Computed values

Within r2SCAN+rVV10 with HSE06 band edges, a cubic CaTe(100)/marcasite-type OsSb2(110) junction is found to have a ΔEv (film relative to the substrate) of 0.153 eV and a ΔEc (film relative to the substrate) of 1.29 eV. Within r2SCAN shifted to the HSE06 gap, HgBeO2 (I-42d, no. 122) is found to have a calculated offset of the absorption onset above the band gap of 0.35 eV, a direct-transition absorption onset at α = 10 × 10⁴ cm⁻¹ of 2.44 eV, an α_direct at λ = 589 nm of 7.0 per μm and a photovoltaic efficiency limit of a 0.5 μm film from direct optical transitions of 21.1 %. CoNiSb (P4/nmm, no. 129) was studied in r2SCAN with spin–orbit coupling, where its Co orbital moment for magnetization along [110] equals 0.090 Bohr magnetons and its mL(Co) with spins along the c direction equals 0.093 Bohr magnetons. Within r2SCAN, TbAgGa2 (101) (Pnma, no. 62) is found to have a γ_surf of 1.23 J m⁻². RaCeAgSe3 (Cmcm, no. 63) was studied in r2SCAN+rVV10, where its average Bader volume of Ag equals 20.9 Å^3, its average Bader volume of Ra equals 31.2 Å^3, its average Bader volume of Ce equals 20.9 Å^3 and its average Bader volume of Se equals 33.9 Å^3. BaSrIr2Si2 (P4mm, no. 99) was studied in r2SCAN+rVV10, where its average interband contribution to Im(ε) in the 800–2500 nm range equals 16. Within r2SCAN, MgPt6Al8 (R-3, no. 148) is found to have an average formation energy E_f for a vacancy set of 1.76 eV. Within r2SCAN+U, Li4CuV5O15Cl (P4, no. 75) is found to have an enthalpy of formation of -2.18 eV/atom. Within r2SCAN shifted to the HSE06 gap, LuTiO3Cl (C2/m) is found to have a direct-transition absorption onset at α = 1 × 10⁴ cm⁻¹ of 4.87 eV, a calculated offset of the absorption onset above the band gap of 0.05 eV, a direct-transition absorption onset at α = 10 × 10⁴ cm⁻¹ of 5.33 eV, an α_direct at λ = 589 nm of 0.00 per μm and a photovoltaic efficiency limit of a 0.5 μm film from direct optical transitions of 0.0 %. The (0001) surface of CdI2-type SiS2 (P-3m1) (ending in S over Si, from the bulk band edges) was studied in HSE06, where its surface ionisation energy equals 7.03 eV. Within r2SCAN+rVV10, K2HfReO6 (Fm-3m, no. 225) is found to have an enthalpy of formation of -2.56 eV/atom. Zn2Si2P3Sb (C2, no. 5) (on the lattice of Zn2Si2P3As) was studied in PBEsol, where its average electron effective mass equals 0.29 m₀. Zr5BSb3 (P63/mcm) was studied in r2SCAN, where its average interband contribution to Im(ε) in the 800–2500 nm range equals 40. Within r2SCAN, TaNi2Pd (I4/mmm, no. 139) is found to have an avg. Bader charge (Ta) of 1.42 e, an avg. Bader charge (Ni) of -0.34 e and an avg. Bader charge (Pd) of -0.75 e. B6C (R-3m) was studied in r2SCAN, where its volume equals 7.7 Å3/atom. As measured, B6C (Cmcm) has a volume of 8.21 Å³/atom (diffraction). Negative charge carriers (e⁻) in Bi3ScO7 (C2221, no. 20) was studied in r2SCAN with spin–orbit coupling (remark: The undoped crystal's own electrons and holes change the coefficient by 10 μV/K or more up to 10²⁰ per cm³ at 300 K, up to 10²¹ at 600 K and up to 10²¹ at 900 K, and the second set's often at heavier doping and lower temperature too. Those values hang on the overlap, and on giving electrons and holes the same relaxation time. r2SCAN can close a real gap. HSE06 gives these bands a gap of 0.12 eV), where its thermopower S with 1e+18 carriers/cm³ at 300 K equals -71 μV K⁻¹, its thermopower S with 1e+19 carriers/cm³ at 300 K equals -74 μV K⁻¹, its thermopower S with 1e+20 carriers/cm³ at 300 K equals -92 μV K⁻¹ and its thermopower S with 1e+21 carriers/cm³ at 300 K equals -37 μV K⁻¹. Be2HgZnTe4 (P3m1, no. 156) was studied in SevenNet-0 (machine-learned potential), where its elastic stiffness c44 equals 11.50 GPa, its Poisson's ratio (Voigt–Reuss–Hill average) equals 0.363, its longitudinal sound velocity vl (polycrystalline) equals 3.288 km s⁻¹, its vt (polycrystal) equals 1.524 km s⁻¹ and its ΘD (elastic) equals 169.4 K. Within HSE06, MgCd3O4 (P-4m2) is found to have a theoretical density of 5.799 g/cc, an average nearest-neighbor distance of 2.126 Å, a unit-cell parameter a of 3.493 Å, a c lattice constant of 9.989 Å and a mean O-site bond distance (CN = 4) of 2.151 Å. Within HSE06, (NH4)2V3O8 (P4bm, no. 100) is found to have a calculated direct gap Eg^dir of 2.94 eV. Na2CmF6 (P-3) was studied in r2SCAN, where its effective density of states for holes at T = 300 K equals 4e+20 cm^-3, its separation of the two highest valence bands in the VBM spin channel equals 0.00 eV and its ΔE to VB top of opposite spin equals 0.73 eV. Ti3SnO8 (Immm, no. 71) was studied in r2SCAN shifted to the HSE06 gap, where its refractive index at 589 nm for light polarized along a equals 2.52, its nb(589 nm) equals 2.38 and its index of refraction along c at a wavelength of 589 nm equals 2.30. Within r2SCAN, ScZr3MoTc7 (P3m1, no. 156) is found to have a magnetic moment of 0.00 μ_B/atom. Within r2SCAN+rVV10, Pb2Bi2Se5 (P-3m1, no. 164) is found to have a calculated E_gap of 0.73 eV. Within r2SCAN, Ag2MgScF7 (Imm2) (remark: without LO-TO splitting) is found to have a top zone-centre optical mode of 550 1/cm.